DFT results

| formula | space group | case | functional | remark | result | observed |
|---|---|---|---|---|---|---|
| intermetallic TaRh₂ | Pnma, no. 62 | - | r2SCAN | - | stiffness coefficient c44 72.2 GPa; stiffness coefficient c55 43.3 GPa; stiffness coefficient c66 96.7 GPa | - |
| Fe2Ni3Pt | C2/m | - | r2SCAN | - | (ρλ)_max (worst transport axis) 12.6 ×10⁻¹⁶ Ω m²; transport spin polarisation 81 % | - |
| SrMgPd | P-62m | - | r2SCAN | - | formation energy -0.52 eV/atom | - |
| Ti3Ni2Al3 | P-62m | - | r2SCAN | - | Ti 3d PDOS per atom integrated over occupied states 2.9; occupied Ti 3d band center relative to the Fermi level -2.06 eV; Ni 3d PDOS per atom integrated over occupied states 8.8; occupied Ni 3d band center relative to the Fermi level -2.70 eV; Al 3p PDOS per atom integrated over occupied states 2.5; occupied Al 3p band center relative to the Fermi level -3.10 eV | - |
| orthorhombic thallium fluoride (100)/rhombohedral antimony telluride (0001) interface | - | - | r2SCAN+rVV10 with HSE06 band edges | - | valence band offset ΔE_v (positive if lower in Sb₂Te₃) -1.34 eV; conduction band offset ΔE_c (positive if lower in Sb₂Te₃) 1.94 eV | - |
| BaTeSe | Imm2, no. 44 | - | r2SCAN+rVV10 | - | imaginary part of the interband dielectric function at 0.5 eV 0.21; imaginary part of the interband dielectric function at 0.75 eV 0.19; imaginary part of the interband dielectric function at 1 eV 2.1; imaginary part of the interband dielectric function at 1.25 eV 1.5; imaginary part of the interband dielectric function at 1.5 eV 1.0; imaginary part of the interband dielectric function at 2 eV 1.5 | - |
| yttrium scandium bromide (YScBr₃) | C2/m, no. 12 | - | r2SCAN+rVV10 | - | effective mass of electrons 2.10 m_0 | - |
| strontium selenide (Sr₂Se₃) | I4₁md, no. 109 | - | SOGGA | - | formation energy -1.51 eV/atom | - |
| CoCrS2 | P-4m2 | - | r2SCAN+rVV10 | - | relative change in magnetic moment per unit volumetric strain, (dM/M)/(dV/V) 0.42; bulk modulus of elasticity 27.9 GPa | - |
| ruthenium iridium boride (RuIrB₂) | P6̄m2, no. 187 | - | r2SCAN | - | position of the reflectivity dip 410 nm; dip reflectance 37 % | - |
| amorphous TiTaTeOx (Ti:Ta:Te = 23:22:55) | - | - | r2SCAN+rVV10 | a learned potential made the glass | average Born effective charge of O -2.40 e; average Born effective charge of Ta 6.59 e; average Born effective charge of Te 4.47 e; average Born effective charge of Ti 5.05 e | - |
| strontium ruthenium silicide (SrRuSi) | P4/nmm, no. 129 | - | r2SCAN | - | real relative permittivity (n² − k²) at 633 nm 2.5; imaginary part of the relative permittivity at 633 nm 7.2 | - |
| cesium rubidium gold oxide (Cs₂Rb₄Au₂O) | I4/mmm, no. 139 | - | HSE06 | - | calculated energy band gap 0.00 eV | - |
| lanthanum chromium fluoride (LaCrF₇) | P2₁/c, no. 14 | - | r2SCAN+U | - | B_0 40 GPa | - |
| L12 Pt₃In | - | - | r2SCAN | - | atomic volume 16.2 Å^3/atom | volume 15.86 Å³/atom (diffraction) |
| intermetallic Nb₂CrPd₉ | P4/mmm, no. 123 | - | r2SCAN+SOC | - | MAE per unit volume -0.17 MJ/m³; spin magnetisation 0.28 T | - |
| intermetallic SrZn₂Al₅ | Immm, no. 71 | - | r2SCAN | - | 400–700 nm absorption cross section per volume of a sphere in water in the small-particle limit 7.4 μm²/μm³; 700–1350 nm absorption cross section per volume of a sphere in water in the small-particle limit 3.4 μm²/μm³ | - |
| antifluorite dirhodium phosphide (111) on trigonal MgBe₂N₂(0001) | - | - | r2SCAN+rVV10 | - | d_min (film–substrate) 2.30 Å; interface dipole Δ 0.88 eV | - |
| cesium palladium platinum sulfide (Cs₂PdPt₂S₄) | Fmmm, no. 69 | - | r2SCAN+rVV10 | - | effective mass of holes in the c direction 1.3 m_0; hole effective mass along a 1.6 m_0; hole effective mass along b 2.1 m_0 | - |
| zincblende GaAs | - | - | r2SCAN | - | calculated density 5.28 g/cm³; energy above the convex hull of competing phases -454 meV per atom; crystal binding energy relative to isolated atoms 3.31 eV/atom | density 5.318 g/cm³ (298 K), cohesive energy 156 kcal/mol |
| W2MoVTe8 | P3m1 | +0.75% biaxial strain in the (0001) plane | rev-vdW-DF2 | - | net magnetic moment μ 0.07 Bohr magnetons per atom | - |
| cubic silver oxide (110) on cubic indium phosphide (110) | - | - | r2SCAN+rVV10 | - | separation work 1.56 J/m²; d_min (film–substrate) 1.59 Å; interface dipole Δ 0.266 eV | - |
| Cu2SO4 | Fddd | (001) surface, ending in CuO2 over S, from the bulk band edges | r2SCAN+rVV10 | - | E_vac − E_VBM 5.13 eV | - |
| Cs | Im-3m | - | r2SCAN | - | electron population outside the atomic regions per formula unit 0.03 | - |
| ordered Sr₀.₅Ca₀.₅S₃ | C2, no. 5 | mobile electrons | r2SCAN+SOC | - | maximum S²σ/τ at 300 K for abs(S) ≥ 100 μV/K 8.3 ×10¹⁰ W/(m K² s) | - |
| C₁₅H₂₀BrNO₃ | P2₁, no. 4 | - | r2SCAN+rVV10 | - | minimum carbon–hydrogen bond distance d_min 1.08 Å; minimum carbon–oxygen bond distance d_min 1.24 Å; minimum carbon–nitrogen bond distance d_min 1.36 Å; first-neighbor distance r(C–C) 1.39 Å; minimum carbon–bromine bond distance d_min 1.90 Å | - |
| GeOF₂ | P2₁, no. 4 | - | r2SCAN+rVV10 | - | shear modulus G 13.9 GPa; modulus of elasticity in tension 32.8 GPa; Poisson's ratio (μ) 0.18; calculated density 3.93 g/cm³; bulk modulus of elasticity 16.6 GPa; A^U 0.50 | - |
| palladium chromium tin oxide (PdCrSnO₆) | P4₂nm, no. 102 | absolute temperature 600 K | r2SCAN | - | κ_L 7.9 W m-1 K-1; isotopically pure lattice thermal conductivity 8.0 W m-1 K-1; κ_ph with boundary scattering for 100 nm grains 5.9 W m-1 K-1; lattice thermal diffusivity α_L 2.2 mm²/s; ρc_v 3.53 MJ/(m³ K); heat-capacity-weighted mean anharmonic linewidth relative to frequency (%) 2.4 | - |
| ZrRuP2 | Pbcn | - | PET-MAD, harmonic, on a structure that the potential relaxed and DFT didn't | - | lowest zone-center optical phonon frequency (MLIP, imaginary shown as negative) 112 1/cm; MLIP highest zone-center phonon frequency without the non-analytical correction 412 1/cm; minimum phonon frequency over cell-doubling q-points with a machine-learned interatomic potential (negative values denote imaginary frequencies) 67 1/cm; MLIP minimum phonon frequency ω_min (negative if imaginary, otherwise 0) 0 1/cm; MLIP maximum phonon frequency 417 1/cm; average phonon frequency from a machine-learning interatomic potential 236 1/cm | - |
| Rb2C2O4 | P21/c | - | r2SCAN | - | Rb 4p PDOS per atom integrated over occupied states 6.0; mean energy of the filled rubidium 4p states measured from the valence band edge -9.37 eV; C 2p PDOS per atom integrated over occupied states 1.9; mean energy of the filled carbon 2p states measured from the valence band edge -6.50 eV; O 2p PDOS per atom integrated over occupied states 4.8; mean energy of the filled oxygen 2p states measured from the valence band edge -3.16 eV | - |
| sodium thallium yttrium chloride (Na₂TlYCl₆) | R3̄, no. 148 | - | r2SCAN+rVV10 | - | energy above hull (E_hull) 54 meV per atom; crystal binding energy relative to isolated atoms 3.84 eV/atom; calculated density 3.14 g/cm³; formation energy with SOC -2.134 eV/atom | - |
| intermetallic TiTa₅Nb₄ | P4/mmm, no. 123 | - | r2SCAN | - | B_0 177 GPa | - |